DFT results

* Mg₂Pd₂InGa (Pmc2₁): r2SCAN formation energy -0.52 eV per atom
* Na₃Cd₂TcO₆ (C2/m): r2SCAN formation energy -1.58 eV per atom
* bismuth iron molybdate (Bi₃FeMo₂O₁₂) (C2/c): RPBE formation energy -1.50 eV per atom
* H3B3O6 (Pnma): r2SCAN+rVV10 formation energy -2.02 eV per atom; vs measured: formation enthalpy = -2.05 eV/atom (orthorhombic, form III, 298.15 K, solution calorimetry in water)
* Cr₄OF₁₁ (P1): r2SCAN+U formation energy -2.89 eV per atom
* TmAu₃ (Pmmn): optB88-vdW formation energy -0.79 eV per atom
* CaMnF4 (C2/c): r2SCAN+U formation energy -3.59 eV per atom
* HfTi₂Nb₄Mo (R3m): r2SCAN formation energy 0.02 eV per atom
* Pt₄₅Zn₁₀Sb₅N (P4/m), no spin: r2SCAN formation energy -0.27 eV per atom
* CaGa2Te4 (I422): r2SCAN+rVV10 formation energy -0.79 eV per atom
* CdTlN₃O₆ (R3): r2SCAN formation energy -0.49 eV per atom
* C₁₉H₁₂O₂S₂ (C2/c): r2SCAN+rVV10 formation energy -0.06 eV per atom
* SrPtO₃ (P6₃mc): r2SCAN formation energy -1.66 eV per atom
* Mg₂ZnGeO₄ (C2/m): r2SCAN formation energy -1.97 eV per atom
* GaNpBr4 (Imma): r2SCAN+rVV10 formation energy -1.36 eV per atom
* LiLaGeO4 (Pbcn): r2SCAN formation energy -2.70 eV per atom
* LiYbAu₂P₂ (P3̄m1): PBEsol formation energy -0.70 eV per atom
* Ti₃InO (Cmcm): r2SCAN formation energy -1.27 eV per atom
* K6Na3Al3H4F14 (Immm): r2SCAN formation energy -2.77 eV per atom
* Ba2AuAs (R-3m): r2SCAN formation energy -1.11 eV per atom
* Ti₂AuGa (Cmmm): r2SCAN formation energy -0.49 eV per atom
* V₃Zn (Cmmm): r2SCAN formation energy -0.04 eV per atom
* sodalite-type Sr₄Al₆O₁₂Se: r2SCAN formation energy -3.24 eV per atom
* Y₄Zr₃O₁₂ (P1), no spin: r2SCAN formation energy -3.84 eV per atom
* NaHoO2 (R-3m): PBEsol formation energy -2.74 eV per atom
* Hg₃Be₅S₇Se (P3m1): HSE06 formation energy -0.64 eV per atom
* TiAgF₆ (P1̄): SevenNet-l3i5 (machine-learned potential) formation energy -2.57 eV per atom
* Na₂HfS₃ (C2/m): r2SCAN formation energy -1.72 eV per atom
* Zr2TiCu3 (P63/mmc): r2SCAN formation energy -0.11 eV per atom
* La₇PdCl₁₂ (P1̄): r2SCAN+rVV10 formation energy -2.32 eV per atom
* W3MoO12 (I4mm): HSE06 (remark: doubtful: it includes the strain energy of another functional's geometry) formation energy -2.06 eV per atom
* Ge₂H₆O₂S (Cmcm): rVV10 formation energy -0.17 eV per atom